First-principles data

α-La$_3$Al$_{11}$ by DFT-r2SCAN => mean Bader basin volume (La) 23.1 Å³, mean Bader basin volume (Al) 20.4 Å³
Ca2ZnN (space group Cmcm) by DFT-r2SCAN => shear modulus 19 GPa, Young's modulus 49 GPa
AgZn$_2$BO$_4$ (space group I$\bar{4}$2m), at 600 kelvin by DFT-r2SCAN => lattice thermal conductivity within one 100 nm grain (a) 2.7 W/(m K), lattice thermal conductivity within one 100 nm grain (b) 2.7 W/(m K), lattice thermal conductivity within one 100 nm grain (c) 1.9 W/(m K)
Sr2FeN2 (space group C2/m) by DFT-r2SCAN => volume 18.3 Å³ per atom
La3RhIn3Sn2 (space group P-62m), (10-10) surface, 6.6 Å film by DFT-PBEsol => surface energy 0.90 J/m²
Ca$_2$NiC$_2$ (space group C2/c) by DFT-r2SCAN => interband ε2 (0.5 eV) 26, interband ε2 (0.75 eV) 13, interband ε2 (1 eV) 6.7, interband ε2 (1.25 eV) 4.9, interband ε2 (1.5 eV) 2.9, interband ε2 (2 eV) 3.7
Ag2HgSnS4 (space group Pmn21) by r²SCAN with spin–orbit coupling (remark: The undoped crystal's own electrons and holes change the coefficient by 10 μV/K or more up to 10¹⁹ per cm³ at 600 K and up to 10¹⁹ at 900 K, and the second set's often at heavier doping and lower temperature too. Those values, of which some even have their sign reversed, hang on the gap, and on giving electrons and holes the same relaxation time. r2SCAN usually makes a gap too narrow. HSE06 gives these bands a gap of 1.04 eV) => undoped conductivity over relaxation time (300 K) 0.00093 ×10¹⁸ per Ω m s, undoped conductivity over relaxation time (600 K) 0.099 ×10¹⁸ per Ω m s, undoped conductivity over relaxation time (900 K) 0.59 ×10¹⁸ per Ω m s
Ga$_2$AlN$_3$ (1 1 0) (space group C222$_1$), 8.5 Å thick by DFT-r2SCAN => surface ionization energy 5.87 eV
LaAg (space group P2$_1$/m), spin-restricted by DFT-r2SCAN => volume 28.6 Å³ per atom; vs experiment: LaAg (Pm-3m): volume 26.58 Å³/atom (diffraction)
Ca3Ru (space group Cmmm) by DFT-r2SCAN (remark: the magnetic order is undecided) => magnetic moment 0.00 μB per atom
Ir$_3$Zn$_4$ (space group P6$_3$/m) by DFT-r2SCAN => plasma frequency 3.50 eV, rms Fermi velocity 3.80 ×10⁵ m/s, resistivity times mean free path 17.3 ×10⁻¹⁶ Ω m², lowest plasma frequency 3.13 eV, highest plasma frequency 4.13 eV, resistivity times mean free path along best axis 13.1 ×10⁻¹⁶ Ω m²
SnSiO$_4$ (1 0 0) (space group I4$_1$/amd) by DFT-r2SCAN => surface ionization energy 8.03 eV
W$_{25}$O$_{75}$ glass, Cl dopant on an O site (Cl$_\text{O}$), avg. over sites, E$_F$ = 0 at the VBM, Cl$_2$ and O$_2$ molecule references by DFT-r2SCAN (remark: the same calculation in HSE06 failed its lab check; a learned potential made the glass) => formation energy (charge +1) -0.17 eV, formation energy (charge 0) 2.34 eV, formation energy (charge -1) 5.05 eV
Mn$_5$CuAl$_6$ (space group Cmmm) by DFT-r2SCAN => resistivity times mean free path along worst axis 27.2 ×10⁻¹⁶ Ω m², spin polarisation of current -44 %
Mo$_3$Co$_2$Ni (space group P$\bar{6}$m2) by PET-OMat-S (machine-learned potential) => volume 13.3 Å³ per atom
YAg2Si2 (space group I4/mmm) by DFT-PBEsol => density of states within about 0.2 eV of the Fermi level 0.207 states/eV per atom, shear modulus (Hill average) 60.70 GPa, Young's modulus (Hill average) 154.6 GPa, elastic constant C11 176.4 GPa, elastic constant C12 71.68 GPa, elastic constant C13 83.30 GPa